Computed values

In the lab, CuN3 (I41/a) shows a bulk modulus of 23 GPa. According to r2SCAN+rVV10, CuN3 [#141] has a volumetric elastic modulus of 22 GPa.
In the lab, LaN (Fm-3m) shows a bulk modulus of 135.5 GPa (powder, high-pressure XRD). According to r2SCAN, rock-salt LaN [#225] has a volumetric elastic modulus of 131 GPa.